r2SCAN meta-GGA predicts that Mg6PdAg5 [P2/m] has a product of resistivity and electron mean free path along the least favourable axis of 10.7 ×10⁻¹⁶ Ω m². HSE06 hybrid DFT predicts that NbY3O7 [P-1] has an electronic part of the relative permittivity (εel) of 4.16, a refractive index of 2.04, a birefringence of 0.067, a R (below Eg) of 0.117 and a high-frequency polarizability α∞ of 17.9 Å³ per formula unit. r2SCAN meta-GGA predicts that WMgO4 [P2/c] has a stiffness coefficient c46 of -12.4 GPa. DD-RSH-CAM with spin-orbit coupling predicts that perovskite MgGeO3 [Pnma] has a calculated E_gap of 6.47 eV. Experimentally, MgGeO3 (Pbca) has an optical gap of 5.68 eV (polycrystal, 295 K, diffuse reflectance). DD-RSH-CAM gives an interstitial hydrogen atom (H_i) in BaSiN2 [Cmce] a (+/-) level relative to the valence band maximum of 3.09 eV and a (+/-) level's depth below the conduction band minimum of 1.71 eV. HSE06 hybrid DFT gives a silicon vacancy (VSi) in orthorhombic ZnSiN2 (remark: further charges may be stable) a ZPL energy for electron capture by the +1 charge state of 2.84 eV, a lattice relaxation energy for electron capture by the +1 charge state of 1.12 eV, a luminescence band maximum for radiative capture of an electron by the defect with charge +1 of 1.72 eV and an emission FWHM at room temperature for electron capture in charge state +1 of 0.69 eV. DFT (PBEsol) gives TiCr2Te2Se2 [Cm] (-1.5% uniaxial strain along [100]) a cell length a of 13.41 Å, a b-axis lattice constant of 3.722 Å, a unit-cell edge length c of 6.664 Å, a calculated density of 6.450 g/cm^3, a ⟨dNN⟩ of 2.563 Å and a shortest Ti–X distance (X in the first shell) of 2.548 Å. r2SCAN meta-GGA gives Pr2O2Se [P-3m1] an E_form of -3.26 eV atom⁻¹. r2SCAN meta-GGA predicts that Ga5Sc4Si2 [P2/m] has a plasma frequency of 3.65 eV, a square root of the mean-square Fermi velocity of 4.52 ×10⁵ m/s, a ρ·λ of 17.8 ×10⁻¹⁶ Ω m², a smallest intraband plasma frequency of 3.25 eV, a highest plasma frequency ωp in any direction of 4.07 eV and a ρ × λ (best axis) of 14.8 ×10⁻¹⁶ Ω m². DFT-LDA predicts that AuAgBr2Cl2 [P-1] (remark: doubtful: it includes the strain energy of another functional's geometry) has an E_form of -0.47 eV atom⁻¹. r2SCAN meta-GGA predicts that BaSO4 [Pnma] has a shear modulus of elasticity of 20.2 GPa, an elastic modulus of 54.2 GPa, a Poisson's ratio σ of 0.35, a calculated density of 4.45 g/cm^3, a bulk modulus of elasticity of 58.4 GPa and an elastic anisotropy index Aᵁ of 2.1. As measured, it has a shear modulus of 22.3 GPa (barite), a Young's modulus of 57.8 GPa (barite, polycrystal, natural massive barite), a Poisson's ratio of 0.31 (barite, isotropic polycrystal average), a density of 4.5 g/cm³ (orthorhombic, 298 K) and a bulk modulus of 58.2 GPa (barite, single crystal, 298 K, adiabatic). HSE06 + spin-orbit coupling gives electrons as charge carriers in ordered HfSe0.5S1.5 [P-3m1] a 300 K Seebeck coefficient when doped to 1e+18 carriers per cubic centimeter of -431 uV/K, a 300 K Seebeck coefficient when doped to 1e+19 carriers per cubic centimeter of -240 uV/K, a 300 K Seebeck coefficient when doped to 1e+20 carriers per cubic centimeter of -99 uV/K and a 300 K Seebeck coefficient when doped to 1e+21 carriers per cubic centimeter of -73 uV/K.